Simulation summary

With r2SCAN, we obtain for Cu2PSe4 (I-42m) a plasma frequency ωp of 2.4 eV, a root mean square electron velocity on the Fermi surface of 0.21 ×10⁶ m/s, an ω_log of 12 meV, a root-mean-square phonon energy ħω_2 weighted by electron–phonon coupling of 20 meV, a λ⟨(ħω)²⟩ of 210 meV² and a phonon energy at 50% of the integrated e-ph coupling strength λ of 10 meV.
With MACE-MPA-0+D3(BJ) (machine-learned potential), we obtain for C10H4Cl4N2O2 (C2/c) (external pressure of 1.5 GPa) a mean atomic volume of 12.7 Å3/atom. Measurements on C10H4Cl4N2O2 (C2/c) at ambient pressure find a volume of 13.57 Å³/atom (173 K, diffraction).
Calculations on CsCeVS4 (P2_1/m) with r2SCAN+rVV10 yield an effective density of states for holes at T = 300 K of 3.2e+20 cm^-3, a valence-band separation Ev1 − Ev2 within the VBM spin channel of 0.00 eV and an energy spacing ΔE between the α- and β-spin valence-band tops of 1.73 eV.
Calculations on the (11-20) surface of Lu2Te3 (R-3) (3.7 Å film) with optB88-vdW yield a theoretical direct gap Eg,dir of 0.837 eV.
With r2SCAN+rVV10, we obtain for LiTlZrSe3 (P2_1/m) an energy above hull (E_hull) of 40 meV/atom, an atomisation energy per atom of 4.27 eV per atom, a mass density of 5.91 g/cc and a ΔHf (incl. SOC) of -1.228 eV per atom.
With r2SCAN, we obtain for ZrN on InP(001) an interfacial energy γ of 1.30 J/m².
With r2SCAN, we obtain for Y2P4O13 (C2221) an ε_inf of 2.62, an ionic dielectric constant of 3.99, an optical index n of 1.62, a n_max − n_min of 0.051, a reflectance in the transparent region below the gap of 0.056 and an electronic polarizability volume of 22.0 Å³ per formula unit.
With r2SCAN, we obtain for FrCsTeCl6 (F-43m) a reciprocal of the direction-averaged inverse hole effective mass of 2.348 m_e and an alloy formation enthalpy from the Fm-3m parent compounds Fr2TeCl6 and Cs2TeCl6 of 0.505 meV/atom.
With r2SCAN, we obtain for MnIrB (P-62m) a mean atomic volume of 11.4 Å3/atom.
Calculations on Pt4Cu3Al (I4/mmm) (-1% equibiaxial strain in (001)) with MACE-MPA-0 (machine-learned potential) yield a mean atomic volume of 13.9 Å3/atom.
With r2SCAN, we obtain for IrPt4Zn5 (P4/mmm) a real part ε1 of the complex permittivity for 633 nm light of -7.4 and an absorptive part ε2 of the complex permittivity for 633 nm light of 14.
Calculations on a complex of substitutional zinc on the indium site and substitutional titanium on the indium site (Zn_In–Ti_In) in bixbyite indium sesquioxide with r2SCAN (remark: the host may rearrange around Ti_In–Zn_In(+2); the host may rearrange around Zn_In(+1)) yield a binding energy ((Ti_In–Zn_In)^{••} from Ti_In^{•} + Zn_In^{•}, positive if bound) of -0.17 eV.
With r2SCAN, we obtain for NiPt2Zn (Cmmm) a theoretical band gap including spin-orbit coupling of 0.00 eV.
Calculations on Th3Al2 (P4/mbm) with r2SCAN yield a density of states at the Fermi energy of 1.26 per eV per atom.
With r2SCAN+rVV10, we obtain for C9H5FN2O3 (P2_1/c) an average Bader volume of C of 9.7 Å³, an average Bader volume of H of 5.9 Å³, an average Bader volume of O of 14.9 Å³, an average Bader volume of N of 11.2 Å³ and an average Bader volume of F of 15.0 Å³.
Calculations on Fm-3m Pt(111) on P-3m1 La2O2S(01-11) with r2SCAN+rVV10 yield a minimum interfacial distance of 2.07 Å and an interfacial dipole shift of 2.04 eV.
Calculations on Sm(NH2SO3)3·H2O (P-1) with HSE06 (remark: 4f levels left out) yield a theoretical Eg of 7.07 eV.
With PBEsol+DMFT, we obtain for FePtCu3 (Cm) a largest local d moment surviving at long times in the paramagnet of 2.382 μ_B and a largest instantaneous d-electron local moment of 2.652 μ_B.
Calculations on K2AuAs (Cmcm) with HSE06 yield an effective mass of electrons of 0.31 m_e.
With r2SCAN, we obtain for a (100) slab of MgZn2F6 (P4_2/mnm) (3 F termination above MgZn2) a surface energy per unit area of 0.72 J/m².
Calculations on Ca2TiPt7P3 (I-4m2) with r2SCAN yield an ε″ (interband, 0.5 eV) of 33, an ε″ (interband, 0.75 eV) of 37, an ε″ (interband, 1 eV) of 27, an ε″ (interband, 1.25 eV) of 28, an ε″ (interband, 1.5 eV) of 30 and an ε″ (interband, 2 eV) of 22.
Calculations on cobalt metastannate (CoSnO3) (R3c) with r2SCAN+U yield a F_vib including zero-point energy at 50 K of 65 meV/atom, a F_vib including zero-point energy at 100 K of 64 meV/atom, a F_vib including zero-point energy at 200 K of 56 meV/atom, a F_vib including zero-point energy at 298 K of 40 meV/atom, a F_vib including zero-point energy at 600 K of -44 meV/atom and a F_vib including zero-point energy at 1000 K of -212 meV/atom.
With r2SCAN+U+rVV10, we obtain for Cu2VBr6 (C2/c) an on-site magnetic moment m_Cu of -0.30 μ_B and an on-site magnetic moment m_V of 1.85 μ_B.
Calculations on a (101) slab of V4Zn5 (I4/mmm) (half a plane of V2Zn termination above VZn2) with r2SCAN yield a displacement of surface vanadium atoms away from the middle of the slab of -0.14 Å and a displacement of surface zinc atoms away from the middle of the slab of -0.17 Å.
Calculations on distorted infinite-layer CaFeO2 with r2SCAN+U yield a mean CLTE (100 K) of 2.9 ppm/°C, a mean CLTE (200 K) of 6.7 ppm/°C, a mean CLTE (300 K) of 8.4 ppm/°C, a mean CLTE (400 K) of 9.2 ppm/°C, a mean CLTE (500 K) of 9.6 ppm/°C and a mean CLTE (700 K) of 10.1 ppm/°C.
With r2SCAN+U+rVV10, we obtain for ordered K0.5Na0.5CoCl3 (C2/c) a formation energy per atom of -1.43 eV per atom.
Calculations on Sc3Zn2Ga (P-3m1) with r2SCAN yield a CIELAB lightness L* of 78, an a* value of 2, a b* value of 3 and a chroma in the CIE L*a*b* colour space of 4.
Calculations on AcRhPO (P4/nmm) with r2SCAN yield a plasma frequency ωp of 3.41 eV, an RMS Fermi velocity of 5.37 ×10⁵ m/s, a ρ0 × λ of 23.2 ×10⁻¹⁶ Ω m², a minimum unscreened plasma frequency of 0.30 eV, a highest plasma frequency ωp in any direction of 4.17 eV and a ρλ along the most favorable axis of 15.5 ×10⁻¹⁶ Ω m².
With r2SCAN+U, we obtain for BiMnO4 (I4_1md) an unsigned quadrupole coupling constant (QCC) of Bi of 200 MHz and a highest NQR transition frequency for Bi of 33.4 MHz.
Calculations on SrGdAuTe3 (Cmcm) with r2SCAN+rVV10 yield an average net Bader charge per Sr atom of 1.50 e, an average net Bader charge per Gd atom of 1.75 e, an average net Bader charge per Au atom of -0.46 e and an average net Bader charge per Te atom of -0.93 e.
Calculations on BeO(11-20) grown on body-centered cubic W(100) with r2SCAN+rVV10 (remark: an idealized interface; this method failed its lab check) yield a relaxed-ion inverse interface capacitance of -0.9 m²/F and a ΔEOT (relaxed ions) of -0.3 Å.
With r2SCAN, we obtain for HgVTeO6 (C2/c) a modulus of rigidity of 36.6 GPa, a Young's modulus of 92.4 GPa, a ν of 0.26, a mass density of 6.60 g/cc, a B of 48.4 GPa and a universal anisotropy of 2.3.